Simulation summary

formula	symmetry	system	theory	remark	result
MgGeP2	I-42d	P vacancy	DD-RSH-CAM	further charges may be stable	trap level E_t − E_v (3+/+) 0.27 eV; trap depth E_c − E_t (3+/+) 1.95 eV; trap level E_t − E_v (+/0) 0.89 eV; trap depth E_c − E_t (+/0) 1.34 eV; trap level E_t − E_v (0/-) 1.25 eV; trap depth E_c − E_t (0/-) 0.98 eV
orthorhombic Ca₂CoIrN₂	Pmmm, #47	-	DFT (r2SCAN)	-	highest Co NQR frequency 2.85 MHz
hexagonal ScMn₃B₂	P6/mmm, #191	-	DFT (r2SCAN)	-	average imaginary part of the interband relative permittivity (800–2500 nm) 24
Ir(111)/Ge(111) stack	-	-	r²SCAN+rVV10	this method failed a lab check: work of separation	W_sep 2.89 J/m²
Ce2UOs3	R-3m	-	DFT (r2SCAN)	-	plasma frequency ω_p 3.11 eV; Fermi-surface rms average of v_F 2.70 ×10⁵ m/s; figure of merit ρ_0λ 14.6 ×10⁻¹⁶ Ω m²; smallest principal plasma frequency 2.48 eV; maximum Drude plasma frequency 4.09 eV; ρ × λ (best axis) 8.78 ×10⁻¹⁶ Ω m²
trigonal Ba₃Mg₂Cu₂Sb₄	P-3m1, #164	-	HSE06+SOC	-	a-axis Seebeck coefficient α_a (undoped, T = 300 K) 520 uV/K; a-axis Seebeck coefficient α_a (undoped, T = 600 K) 202 uV/K; a-axis Seebeck coefficient α_a (undoped, T = 900 K) 104 uV/K; S_c (undoped, 600 K) -63 uV/K; S_c (undoped, 900 K) -85 uV/K
triclinic Sc₂S₃	P-1, #2	Zr atom occupying a Sc lattice site, Wyckoff position 2i (0.33, 0.84, 0.48), at the chemical potential limit that most favours the defect	r²SCAN with HSE06 band edges	further charges may be stable	ΔE_f(q = +1) with the Fermi energy at the VBM -1.64 eV
La6CuTe5	C2/m	-	r²SCAN+rVV10	-	number of electrons in occupied 5d states per La atom 2.2; mean energy of the filled lanthanum 5d states measured from the Fermi level -2.50 eV; number of electrons in occupied 4f states per La atom 0.2; mean energy of the filled lanthanum 4f states measured from the Fermi level -2.21 eV; number of electrons in occupied 3d states per Cu atom 9.6; mean energy of the filled copper 3d states measured from the Fermi level -3.06 eV
orthorhombic CrCoB	Fmmm, #69	-	r²SCAN+SOC	-	spin-only magnetisation 0.44 T
orthorhombic CaPtO₃	Cmcm, #63	-	a hybrid's calculation of manganese's light (HSE06 ΔSCF on r²SCAN+U's structure, scaled to measurement)	-	emission energy E_em of Mn²⁺ 2.162 eV
orthorhombic CoPtNiSi₃	Pmm2, #25	-0.5% (100) biaxial strain	DFT (r2SCAN)	-	lattice parameter a 3.756 angstrom; lattice constant b 3.777 angstrom; unit cell dimension c 5.700 angstrom; ρ 8.153 g/cc; average distance from each atom to its closest neighbor 2.320 angstrom; shortest Ni–neighbor distance in the first coordination shell 2.271 angstrom
tetragonal Cs₂Li₂TiS₄	P4₂/mcm, #132	-	r²SCAN+rVV10	-	m_n* parallel to the (001) plane 1.4 m0; m_e* along c 3.4 m0
cubic Cu₃S₄	Fd-3m, #227	-	DFT (r2SCAN)	-	V/N 16.4 Å³ per atom
cubic SiC₂N₄	Pn-3m, #224	+2.4% (111) biaxial strain	G0W0+BSE	-	binding energy of the lowest Q = 0 exciton 2.058 eV
cubic FeAs₃	Im-3, #204	-	DFT (r2SCAN)	-	G 78 GPa; Young's modulus 188 GPa
rhombohedral BaAgZnIn	R3m, #160	-	DFT (r2SCAN)	-	DOS within ~0.2 eV of E_F 0.718 states/eV per atom; mean carrier speed at the Fermi energy 4.054 10⁵ m/s
ZnRuO4	P2/c	at 300 K	DFT (r2SCAN)	-	median speed of heat-carrying phonons along the highest-κ direction 2.6 km s⁻¹; median phonon lifetime (heat-carrying modes, κ_max direction) 4.8 ps
KTlSeO4	Cmcm	-	r²SCAN shifted to the HSE06 gap+SOC	-	refractive index at 589 nm for light polarized along a 1.81; refractive index n_b at 589 nm 1.86; RI at 589 nm (along c) 1.83
MgZrO3	R3c	-	a hybrid's calculation of manganese's light (HSE06 ΔSCF on r²SCAN+U's structure, scaled to measurement)	-	emission energy E_em of Mn²⁺ 1.663 eV
CuH2OCl	Pmma	-	DFT (PBEsol)	-	calculated lowest direct bandgap 1.230 eV
trigonal MgB₂C₂	P-3m1, #164	-	DFT (r2SCAN)	-	E_compound − E_competing phases 209 meV atom⁻¹
monoclinic Y₂Fe₂Si₂B	C2/m, #12	-	DFT (r2SCAN)	-	mean Y Bader volume 14.9 Å³; mean Fe Bader volume 14.7 Å³; mean Si Bader volume 19.7 Å³; mean B Bader volume 13.5 Å³
double perovskite Ba₂TmNbO₆	-	-	DFT (r2SCAN)	-	electric field gradient V_zz at Ba 0.00 ×10²¹ V/m²; electric field gradient V_zz at Tm 0.00 ×10²¹ V/m²; electric field gradient V_zz at Nb 0.00 ×10²¹ V/m²
tetragonal Sc₃Pd₁₂Bi	P4/mmm, #123	-	DFT (r2SCAN)	-	R at λ = 450 nm 65 %; R at λ = 550 nm 58 %; R at λ = 633 nm 52 %; R at λ = 650 nm 51 %